First-principles data

[HSE06 hybrid DFT] GeNbPd (P6_3/mmc, #194): heat of formation = -0.50 eV/atom
[r2SCAN meta-GGA] Mg24Sr5 (I-43m, #217): heat of formation = 0.00 eV/atom
[r2SCAN+rVV10] AgBr6K2Rh (P-3m1, #164): heat of formation = -1.07 eV/atom
[r2SCAN+rVV10] Hg2OS (P1, #1): heat of formation = -0.55 eV/atom
[r2SCAN meta-GGA] CGa2Mo2 (P6_3/mmc, #194): heat of formation = -0.15 eV/atom
[r2SCAN meta-GGA] Ge2Ni3Rh (Pmc2_1, #26): heat of formation = -0.34 eV/atom
[vdW-DF2] monoclinic CaO5Si2: heat of formation = -3.01 eV/atom; vs measured: CaO5Si2 (P-1): formation enthalpy -2483 kJ/mol (by high-temperature oxide melt calorimetry)
[r2SCAN+rVV10] Ba3PN (Pmc21): heat of formation = -0.95 eV/atom
[r2SCAN meta-GGA] PuCu5Al7 (Imm2): heat of formation = -0.35 eV/atom
[DFT-LDA] Nb2NiRu (Pmma, #51), superlattice period 4 + 4 (remark: doubtful: it includes the strain energy of another functional's geometry): heat of formation = -0.14 eV/atom
[GGA-PBEsol] Co4Ga3V (Cmcm, #63): heat of formation = -0.32 eV/atom
[rMS-RPBEl] ordered Ga0.6Al0.4P0.4Sb0.6 (I-4m2, #119) (remark: doubtful: it includes the strain energy of another functional's geometry): heat of formation = -0.23 eV/atom
[r2SCAN meta-GGA] Cl6NSc4 (Pbam, #55): heat of formation = -2.25 eV/atom
[HSE06 hybrid DFT] Cd2PbSe2Te (P3m1, #156) (remark: doubtful: it includes the strain energy of another functional's geometry): heat of formation = -0.55 eV/atom
[r2SCAN+U+rVV10] AgCl6MnSr (P-31c, #163): heat of formation = -1.60 eV/atom
[r2SCAN+rVV10] O7RuSi2 (P2_1/m, #11): heat of formation = -1.99 eV/atom
[BLYP] UO (Fm-3m): heat of formation = -2.40 eV/atom
[r2SCAN+U] FeKO4Pt (P2_1/m, #11): heat of formation = -1.39 eV/atom
[DFT-LDA] MoRu3 (P-6m2): heat of formation = 0.04 eV/atom
[PET-OMat-S (machine-learned potential)] Al4In3P7 (R3m, #160): heat of formation = -0.43 eV/atom
[rMS-RPBEl] Bi3Ca4O14Sb (C2/m, #12) (remark: doubtful: it includes the strain energy of another functional's geometry): heat of formation = -1.63 eV/atom
[r2SCAN+rVV10] InS3Sn (P-31m, #162): heat of formation = -0.49 eV/atom
[r2SCAN meta-GGA] K2ThF7 (C2/c): heat of formation = -3.48 eV/atom
[HSEsol] CsKLiSb (P-3m1, #164): heat of formation = -0.52 eV/atom
[r2SCAN meta-GGA] Br3La5O10Se2 (C2/m, #12): heat of formation = -2.76 eV/atom
[r2SCAN meta-GGA] CTaV2 (Cmcm, #63): heat of formation = -0.44 eV/atom
[SOGGA] Br4Cl2RuTl2 (C2/m, #12): heat of formation = -0.70 eV/atom
[AM05] BiCsF6Hg (P312, #149): heat of formation = -2.12 eV/atom
[GGA-PBEsol] ordered ZnS0.2Se0.8 (R3m, #160): heat of formation = -0.69 eV/atom
[r2SCAN meta-GGA] Ba3RuFe2Se9 (P-3m1) (remark: doubtful: it includes the strain energy of another functional's geometry): heat of formation = -0.93 eV/atom
[HSE06 hybrid DFT] Cd3Se2Te (Imm2, #44): heat of formation = -0.70 eV/atom
[r2SCAN+rVV10] benzonitrile (Pc, #7): heat of formation = 0.20 eV/atom